Formula, Symmetry, Method, Remark, "κ_L,max/κ_L,min at 300 K (HSE06, BTE)", Smallest principal value of the HSE06 BTE lattice thermal conductivity tensor at 300 K [W m⁻¹ K⁻¹], Directionally averaged HSE06 κ_L at 300 K [W m⁻¹ K⁻¹], lab value
fergusonite GdNbO4, -, Boltzmann equation in the hybrid HSE06, without scattering by spins, 1.38, 3.49, 4.24, -
hexagonal Y2CTe, P63/mmc, Boltzmann equation in the hybrid HSE06, "without scattering by electrons; metallic, and in good metals electrons carry most of the heat; the lattice part leaves out scattering by electrons, so may be too high", 1.15, 5.17, 5.43, -
triclinic copper niobium oxide (Cu3Nb2O8), P-1, Boltzmann equation in the hybrid HSE06, without scattering by spins, 2.79, 3.21, 6.59, "thermal conductivity 6.1 W/(m K) (polycrystal, 95% dense, 295 K, xenon flash)"